Calculated properties

Formula & Symmetry & System & Theory & Remark & Result & observed \\
\hline
C$_{16}$H$_{14}$NPS$_2$ & Pc, monoclinic & - & r²SCAN+rVV10 & - & volume 10.8 Å³ per atom & - \\
sulvanite NbCu$_3$Te$_4$ & P$\bar{4}$3m, cubic & point defect $\mathrm{Nb_{Cu}}$ & r²SCAN+rVV10 with HSE06 band edges & - & transition level above valence band (+2/+1) 0.08 eV; transition level below conduction band (+2/+1) 1.44 eV; transition level above valence band (+1/0) 0.62 eV; transition level below conduction band (+1/0) 0.90 eV; transition level above valence band (0/-1) 1.24 eV; transition level below conduction band (0/-1) 0.28 eV & - \\
PtCr$_3$N & Pm$\bar{3}$m, cubic & - & optB88-vdW+SOC & not the ground state; doubtful & density of states within about 0.2 eV of the Fermi level 1.492 states/eV per atom & - \\
CaZrCu4Al2 & P-6m2 & - & r2SCAN & - & electrons per atom (filled shells, Zr 4d) 3.3; band centre from the Fermi level (filled shells, Zr 4d) -2.37 eV; electrons per atom (filled shells, Cu 3d) 9.7; band centre from the Fermi level (filled shells, Cu 3d) -3.39 eV; electrons per atom (filled shells, Al 3p) 2.8; band centre from the Fermi level (filled shells, Al 3p) -2.74 eV & - \\
inverse spinel Fe$_2$MgO$_4$(001) surface & Imma, orthorhombic & terminated by a half-occupied layer of Fe$_2$O$_4$, with Fe beneath & r²SCAN+U & - & outer atoms move out from slab middle (Fe) -0.57 Å; outer atoms move out from slab middle (O) 0.16 Å & - \\
OsLiO$_4$ & P2/c, monoclinic & - & r2SCAN & - & volume 10.9 Å³ per atom & - \\
K3GaTe3 & P21/c & - & r²SCAN+rVV10 & - & formation energy -1.04 eV per atom & - \\
PtRh2Se5 & P-1 & - & r²SCAN+rVV10 & - & formation energy -0.47 eV per atom & - \\
CuY$_2$O$_4$(111) surface & Cmce, orthorhombic & terminated by 2 O, with 2 Y beneath, from the bulk band edges & r2SCAN & - & surface ionization energy 5.04 eV & - \\
U$_3$O$_8$ & Cmmm, orthorhombic & - & r²SCAN+U & - & volume 15.4 Å³ per atom & U3O8 (C222): volume = 15.08 Å³/atom (diffraction) \\
zirconium iridium bismuth antimonide (Zr2Ir2BiSb) & #6 & - & r2SCAN & - & shear modulus 69.6 GPa; Young's modulus 181 GPa; Poisson ratio 0.30; density 11.4 g/cm³; hydrostatic bulk modulus 154 GPa; universal anisotropy index 0.00 & - \\
AlSiS$_3$ & P$\bar{3}$1m, trigonal & - & PBEsol & - & elastic Debye temperature 507.2 K & - \\